| Formula | Space group | Case | Theory | Remark | Result | experiment |
|---|---|---|---|---|---|---|
| VO2F | Cc | at 300 K | r²SCAN | - | a-axis lattice thermal conductivity of a single 100 nm grain 3.5 W m⁻¹ K⁻¹; b-axis κ_ph within one 100 nm crystallite 3.7 W m⁻¹ K⁻¹; κ_L along c in a single 100 nm grain 6.0 W m⁻¹ K⁻¹ | - |
| orthorhombic Mg14ZnFeO16 | Pmmm | - | r2SCAN+U | - | electron effective mass 0.41 m_0 | - |
| rhombohedral GaGeTe | R-3m | conduction-band electrons | HSE06 with spin–orbit coupling | - | 600 K Seebeck coefficient when doped to 1e+18 carriers per cubic centimeter -568 μV/K; 600 K Seebeck coefficient when doped to 1e+19 carriers per cubic centimeter -371 μV/K; 600 K Seebeck coefficient when doped to 1e+20 carriers per cubic centimeter -182 μV/K; 600 K Seebeck coefficient when doped to 1e+21 carriers per cubic centimeter -44 μV/K | - |
| AgSe2Br | P21/c | - | r2SCAN+rVV10 | - | ΔE_hull 20 meV per atom; cohesive energy E_c 2.71 eV atom⁻¹; theoretical density 5.44 g/cm³ | - |
| La2MnSnO6 | R-3 | - | r2SCAN+U | - | average volume per atom 13.5 Å³/atom | - |
| hcp Re | P63/mmc | - | r²SCAN | - | average volume per atom 14.7 Å³/atom | volume = 14.71 Å³/atom (diffraction) |
| orthorhombic BaBi5 | Immm | - | r2SCAN+rVV10 | - | avg. Bader charge (Ba) 1.23 e; avg. Bader charge (Bi) -0.25 e | - |
| trigonal AgAlS2 | P3m1 | - | HSE | - | theoretical band gap 2.85 eV | AgAlS2 (chalcopyrite, I-42d): band gap = 3.13 eV |
| SrIn2O4 | Fd-3m | - | HSE | - | theoretical minimum direct energy gap 3.33 eV; theoretical fundamental gap including spin–orbit effects 3.33 eV; theoretical density 6.00 g/cm³; formation energy ΔE_cp relative to the most competing phases 33 meV per atom | SrIn2O4 (Pnma): optical gap = 3.8 eV (from a Tauc plot, at an unstated temperature, by diffuse reflectance, on a powder); SrIn2O4 (tunnel structure, Pnma): band gap = 3.6 eV |
| triclinic BiCrGeO5 | P-1 | - | r2SCAN+U | - | size of the spin moment per chromium atom with spin-orbit interaction included 2.37 μ_B | - |
| tetragonal RbIrSi | P4/nmm | - | optB86b-vdW | - | total magnetic moment per atom 0.00 μB/atom | - |
| C9H11NO6S | P-1 | - | r2SCAN+rVV10 shifted to the HSE06 gap | - | long-wavelength index of refraction 1.79; optical permittivity ε_opt 3.22; refractive index at 589 nm 1.86; static electronic birefringence 0.395; birefringence value (Δn) at λ = 589 nm 0.466; V_d 13 | - |
| α-CaZn2(PO4)2 | - | - | HSE | - | theoretical minimum direct energy gap 5.87 eV; theoretical density 3.56 g/cm³; formation energy ΔE_cp relative to the most competing phases -16 meV per atom | - |
| hexagonal YMgPd | P-62m | - | r²SCAN | - | highest phonon energy ħω_max 35 meV | - |
| tetragonal CaIr4Si2 | P42/mnm | - | r²SCAN | - | average volume per atom 15.7 Å³/atom | - |
| graphite (C) | P63/mmc | uniaxial [1-100] strain of +2% | r2SCAN+rVV10 | - | total energy per atom referenced to zero strain 11.37 meV per atom; tension-positive uniaxial stress 20.60 GPa | - |
| Sr2Cu(SeO3)2Cl2 | P21/c | - | r²SCAN | - | Pugh's ratio B/G 2.04; longitudinal speed of sound 4.53 km/s; shear-wave speed c_s 2.47 km/s; average speed of sound 2.75 km/s; Debye temperature 323 K; minimum lattice thermal conductivity 0.82 W m⁻¹ K⁻¹ | - |
| ZnHfN2 | P3m1 | - | HSE | - | formation enthalpy -1.06 eV atom⁻¹ | - |
| trigonal GaAlSeS | P-3m1 | 2D sheet, 1-layer | r2SCAN+D3(BJ) | doubtful | valence band maximum below the vacuum level 5.81 eV | - |
| tetragonal NiPdPtAu | P4mm | - | r²SCAN | - | 5d orbital population per Au atom (occupied states) 9.7; band center ε_5d − E_F of occupied Au states -4.26 eV | - |
| monoclinic BaMnH2Cl8 | C2/m | - | r2SCAN+U+rVV10 | - | theoretical band gap 1.16 eV | - |
| juangodoyite Na2Cu(CO3)2 | - | - | r²SCAN | - | vibrational free energy at 50 K 95 meV per atom; vibrational free energy at 100 K 93 meV per atom; vibrational free energy at 200 K 84 meV per atom; vibrational free energy at 298 K 67 meV per atom; vibrational free energy at 600 K -15 meV per atom; vibrational free energy at 1000 K -173 meV per atom | - |
| trigonal Y2Pd3PtAl2 | P3m1 | - | r²SCAN | metallic, and in good metals electrons carry most of the heat | Pugh's ratio B/G 2.85; longitudinal speed of sound 4.56 km/s; shear-wave speed c_s 2.23 km/s; average speed of sound 2.50 km/s; Debye temperature 281 K; minimum lattice thermal conductivity 0.71 W m⁻¹ K⁻¹ | - |
| monoclinic Rb3NdBi2Se6 | C2/m | - | r2SCAN+rVV10 | - | average volume per atom 31.9 Å³/atom | - |